Computed values

Task: estimate the optB88-vdW result for Br3Cs2FH2 in Fmm2, No. 42 (remark: without LO-TO splitting).
Answer: highest Γ-point phonon frequency 2511 cm^-1

Task: estimate the r²SCAN+U result for H2Na2Ni3O10P2 in C2/m, No. 12 (remark: without LO-TO splitting).
Answer: highest Γ-point phonon frequency 3499 cm^-1

Q: What does PBEsol give for ω-titanium (+2.4% [1-100] uniaxial strain) (remark: without LO-TO splitting)?
A: The highest Γ-point phonon frequency is 222 cm^-1.

Task: estimate the PET-MAD-S 1.6 (machine-learned potential) result for rock-salt GaTe in Fm-3m (+1.5% biaxial strain in the (001) plane) (remark: without LO-TO splitting).
Answer: highest Γ-point phonon frequency 98 cm^-1
Experiment gives unstrained GaTe (monoclinic layered, C2/m) a highest zone-centre phonon of 280 cm⁻¹ (300 K, Raman spectroscopy).

Task: estimate the HSE06 result for LaAu2Ga2 in I4/mmm (remark: without LO-TO splitting).
Answer: highest Γ-point phonon frequency 218 cm^-1

Task: estimate the PBEsol result for CoGeMn2 in F-43m, No. 216 (shear strain of +3% between the [110] and [001] directions) (remark: doubtful; without LO-TO splitting).
Answer: highest Γ-point phonon frequency 281 cm^-1

Q: What does r²SCAN give for CsScCdBr6 in P312 (remark: without LO-TO splitting)?
A: The highest Γ-point phonon frequency is 253 cm^-1.

Q: What does PBEsol give for Ag3As11 in Cm, No. 8 (remark: without LO-TO splitting)?
A: The highest Γ-point phonon frequency is 269 cm^-1.

Q: What does r²SCAN+rVV10 give for CaBi2Te4 in R-3m (remark: without LO-TO splitting)?
A: The highest Γ-point phonon frequency is 200 cm^-1.

Q: What does r²SCAN give for AlGa3Sb4 in P-43m, No. 215 (at p = 4 GPa) (remark: without LO-TO splitting)?
A: The highest Γ-point phonon frequency is 344 cm^-1.

Task: estimate the PBEsol result for AlGaN2Y6 in Fm-3m, No. 225 (shear strain of +2.25% between the [110] and [001] directions) (remark: without LO-TO splitting).
Answer: highest Γ-point phonon frequency 445 cm^-1

Q: What does r²SCAN give for half-Heusler MgPtSb (remark: without LO-TO splitting)?
A: The highest Γ-point phonon frequency is 238 cm^-1.

Q: What does PBEsol give for Al2B4N3P3 in C222 (remark: without LO-TO splitting)?
A: The highest Γ-point phonon frequency is 895 cm^-1.

Task: estimate the PBEsol result for Ru4Al3In9 in P1 (+2.4% biaxial strain in the (001) plane, other dimensions held) (remark: without LO-TO splitting).
Answer: highest Γ-point phonon frequency 323 cm^-1

Task: estimate the r²SCAN+rVV10 result for K3SbSe3 in P2_13, No. 198 (remark: without LO-TO splitting).
Answer: highest Γ-point phonon frequency 223 cm^-1

Q: What does r²SCAN give for AsAu2InSe4 in P1, No. 1 (remark: without LO-TO splitting)?
A: The highest Γ-point phonon frequency is 244 cm^-1.